First-principles data

Compound & Space group & Case & Method & Volume per atom [Å3/atom] & observed \\
\hline
Ag3VS3Se & R3m & - & PET-OMat-S (machine-learned potential) & 28.0 & - \\
La2Ni3Si2 & P21/c & - & DFT (r2SCAN) & 18.6 & volume = 18.65 Å³/atom (293 K, diffraction) \\
La1 Se8 Y3 & Cm, #8 & - & DFT (PBEsol) & 26.5 & - \\
V3Zn3Al & P63/m & - & PET-OMAD-S (machine-learned potential) & 13.5 & - \\
tin niobate & C2/c, #15 & - & DFT (r2SCAN) & 13.0 & volume = 12.87 Å³/atom (diffraction) \\
Ce6PuCoSn2 & Fm-3m & - & DFT (r2SCAN) & 26.2 & - \\
In1 La3 Rh1 & C2/m, #12 & - & DFT (r2SCAN) & 31.3 & - \\
I4 Mg1 V1 & P2/m, #10 & - & PET-OMat-S+D3(BJ) (machine-learned potential) & 31.8 & - \\
lithium metaborate & I$\bar{4}$2d, #122 & - & DFT (r2SCAN) & 7.1 & LiBO2 (P21/c): volume = 9.26 Å³/atom (diffraction) \\
Cd1 Mg2 Ti1 & P4/mmm, #123 & - & MACE-MPA-0 (machine-learned potential) & 20.0 & - \\
Fe1 K1 O6 Te1 & P312, #149 & - & r2SCAN+U & 14.7 & - \\
Ti3Co7 & C2/m & at 10 GPa & SevenNet-0 (machine-learned potential) & 11.3 & - \\